DFT results

formula & space group & case & method & result & experimental value \\
\hline
AlCo₃Zr₂ & P6₃/mmc & - & r²SCAN+SOC & spin-only magnetisation 0.15 T & - \\
DyCuSn & P63mc & - & r2SCAN & V/N 21.3 Å³ per atom & - \\
I4/mmm In(101) on P6/mmm ThIr5(10-10), fit 3 & - & - & r²SCAN+rVV10 & work of separation per unit area 2.66 J/m^2; shortest nearest-neighbour distance across the interface 2.67 Å; contact potential across the interface -1.62 eV & - \\
CrKO₇V₂ & P2/c & - & r²SCAN+U & rms displacement u_rms of K along [100] at T = 298 K 0.146 Å; rms displacement of K along the b axis at 298 K 0.129 Å; rms thermal displacement of K atoms parallel to c at 298 K 0.130 Å; rms displacement u_rms of Cr along [100] at T = 298 K 0.080 Å; rms displacement of Cr along the b axis at 298 K 0.059 Å; rms thermal displacement of Cr atoms parallel to c at 298 K 0.059 Å & - \\
1T-SiTe₂(0001) & P3̄m1 & outermost layer Te, subsurface Si & r²SCAN+rVV10 & outward shift δz of outer Te atoms with respect to mid-slab 0.04 Å & - \\
PbWS2Se2 & P-3m1 & - & r2SCAN & calculated band gap 0.00 eV & - \\
Al₂Ca₅O₁₄Si₃ & C2/c & - & r2SCAN & Vzz at the Al nucleus -0.28 ×10²¹ V/m²; EFG asymmetry (Al) 0.30; magnitude of e²qQ/h at the Al site 0.985 MHz; Al NQR frequency ν_NQR (highest line) 0.291 MHz & - \\
CHfN₄Ta₄ & R3m & - & r2SCAN & V/N 11.0 Å³ per atom & - \\
Cs2NiPdCoS4 & C2/m & - & PBEsol & GH 8.57 GPa; Young's modulus (Voigt–Reuss–Hill average) 22.99 GPa; maximum phonon frequency at Γ (simulation cell) 375.6 cm^-1; max. atomic spin moment ms 0.901 μB; energy relative to the composition-weighted average of Cs₂Pd₂CoS₄ and Cs₂Ni₂CoS₄ in their Fmmm forms 0.174 meV per atom; Poisson's ratio νH in the Hill approximation 0.342 & - \\
C₁₄H₁₉NO₂ & P2₁ & - & r²SCAN+rVV10 shifted to the HSE06 gap & refractive index at 589 nm in a direction 47° from the a axis 1.58; refractive index along the b axis at 589 nm 1.75; n at 589 nm along the indicatrix axis 27° from the crystallographic c axis 1.84 & - \\
L21 AlHfNi₂ & - & - & anisotropic Eliashberg theory in r²SCAN & Tc (anisotropic Eliashberg, r2SCAN) 2.9 K & superconducting temperature 0.74 K \\
Ag₂AlInTe₄ & I4̄ & temperature: 300 K & r²SCAN+rVV10 & a-axis lattice thermal conductivity of a single 100 nm grain 0.86 W/m-K; lattice contribution to the thermal conductivity along b within one grain of size 100 nm 0.86 W/m-K; grain-interior phonon thermal conductivity parallel to c at 100 nm grain size 0.74 W/m-K & - \\